Simulation summary

With optB86b-vdW, we obtain for AlB2-type chromium diboride [P6/mmm, No. 191] a spin magnetic moment of Cr of 1.17 Bohr magnetons. Experimentally, CrB2 (P6/mmm) has an ordered moment of 0.5 μB (hexagonal C32 (AlB2-type), single crystal, for Cr, neutron scattering).

With revTPSS, we obtain for Ca3Cr2Si3O12 [Ia-3d] a spin magnetic moment of Cr of 2.39 Bohr magnetons.

Calculations on samarium chromite [Pnma, No. 62] with r²SCAN (remark: 4f moments left out) yield a spin magnetic moment of Cr of 2.34 Bohr magnetons.